Simulation summary

scheelite-type potassium pertechnetate, 300 K by r2SCAN => lattice thermal conductivity 0.91 W/(m K), isochoric heat capacity 1.88 MJ/(m³ K)
Sc$_{2}$MgP$_{2}$ in P4/mbm by r2SCAN => reflectance (450 nm) 44 %, reflectance (550 nm) 46 %, reflectance (633 nm) 51 %, reflectance (650 nm) 51 %
Rb$_{2}$NaCu$_{2}$Br$_{6}$ in C2/m by r2SCAN => mean field temperature 79 K, Curie Weiss temperature 79 K, magnon bandwidth 167 meV
ZrAu$_{2}$Zn$_{8}$ in Immm by r2SCAN => states at Fermi level with spin-orbit coupling 0.26 per eV per atom
ZnMnSn$_{2}$O$_{6}$ in R3 by r2SCAN+U => field gradient Vzz (Zn) 3.08 ×10²¹ V/m², field gradient's asymmetry (Zn) 0.00, quadrupole coupling size (Zn) 9.08 MHz, highest NQR line (Zn) 2.72 MHz, field gradient Vzz (Mn) 2.91 ×10²¹ V/m², field gradient's asymmetry (Mn) 0.00
Ta$_{3}$Cu$_{5}$ in P4/mmm by MACE-MPA-0 (machine-learned potential) => volume 14.3 Å³/atom
cubic antimony(III) oxide by r2SCANh => volume 18.1 Å³/atom; vs measured: volume 17.34 Å³/atom (diffraction)
ScAgSSe in Cm, -3% equibiaxial strain in (010) by PBEsol => lowest optical phonon at the zone centre (negative if imaginary) 60.92 cm⁻¹
PtGa$_{2}$Br$_{8}$ in C2/m by r2SCAN+rVV10 => energy above hull 15 meV/atom, cohesive energy 2.91 eV/atom, density 4.72 g/cm³, formation energy with spin-orbit coupling -0.718 eV/atom
Cu3NbSe2S2 in Cmm2 by r2SCAN => field gradient Vzz (S) -4.24 ×10²¹ V/m², field gradient's asymmetry (S) 0.08, quadrupole coupling size (S) 7.12 MHz, highest NQR line (S) 3.57 MHz
YScRuPt in P4mm by r2SCAN => bulk modulus 136 GPa
RaPb in Cmcm by r2SCAN => net magnetic moment 0.00 μB/atom
NaCaP in P$\bar{6}$2m by PET-MAD-S 1.6+D3(BJ) (machine-learned potential) => elastic constant C44 40.99 GPa, Poisson's ratio (Hill average) 0.194, longitudinal speed of sound in a polycrystal 6.457 km/s, transverse speed of sound in a polycrystal 3.978 km/s, elastic Debye temperature 466.5 K
KDP (KDP) in I$\bar{4}$2d by r2SCAN => mean Bader charge (K) 0.89 e, mean Bader charge (H) 0.66 e, mean Bader charge (P) 3.87 e, mean Bader charge (O) -1.52 e
SrPt$_{3}$Ge in Cmcm by r2SCAN => electrons per atom (filled shells, Pt 5d) 9.1, band centre from the Fermi level (filled shells, Pt 5d) -3.30 eV, electrons per atom (filled shells, Ge 4s) 1.5, band centre from the Fermi level (filled shells, Ge 4s) -9.66 eV, electrons per atom (filled shells, Ge 4p) 2.9, band centre from the Fermi level (filled shells, Ge 4p) -4.32 eV
La$_{5}$Au$_{2}$Zn in I4/mcm by r2SCAN (remark: metallic, and in good metals electrons carry most of the heat) => bulk over shear modulus 2.72, longitudinal sound speed 2.69 km/s, transverse sound speed 1.34 km/s, mean sound speed 1.50 km/s, Debye temperature 145 K, minimum lattice thermal conductivity 0.31 W/(m K)
hexagonal Mn$_{5}$Si$_{3}$ by PBEsol => formation energy -0.37 eV/atom; vs measured: formation enthalpy -200.83 kJ/mol (298 K)
Cs$_{2}$Na$_{2}$HfSe$_{4}$ in C222 by MN15-L => theoretical smallest direct gap 2.688 eV
Ba2N2Se in C2/c by HSE06 => theoretical least direct gap 1.48 eV
ZnSe (zinc selenide) in R3m by r2SCAN => shear modulus 29.9 GPa, Young's modulus 77.9 GPa, Poisson ratio 0.30, density 5.27 g/cm³, hydrostatic bulk modulus 65.1 GPa, universal anisotropy index 0.24; vs measured: ZnSe (F-43m): shear modulus 29 GPa (polycrystal, 298 K), Young's modulus 75.4 GPa (polycrystal, ultrasonic pulse-echo overlap), Poisson's ratio 0.28 (polycrystal, CVD), density 5.27 g/cm³ (300 K), bulk modulus 62.4 GPa
PrPt3B in P4mm, holes by HSE06 => highest power factor over relaxation time (300 K) 0.25 ×10¹⁰ W/(m K² s), highest power factor over relaxation time (600 K) 0.65 ×10¹⁰ W/(m K² s), highest power factor over relaxation time (900 K) 1.4 ×10¹⁰ W/(m K² s)
Sr$_{2}$HfO$_{4}$ in Pbam by HSE06 => highest vibration at Γ, without the longitudinal shift, in HSE06 647 cm⁻¹, strength of the strongest infrared line in HSE06 1621 km/mol per formula unit, strength per volume of all the infrared lines in HSE06 50.64 km/mol per Å³, share of the strongest infrared line in the strength of all, in HSE06 31 %, frequency of the strongest infrared line in HSE06 226 cm⁻¹
InNbF$_{8}$ in P2$_{1}$ by r2SCAN+rVV10 => net magnetic moment 0.00 μB/atom
Nd$_{6}$IrO$_{12}$ in R$\bar{3}$ by PBEsol (remark: doubtful) => largest spin moment on one atom 2.628 μB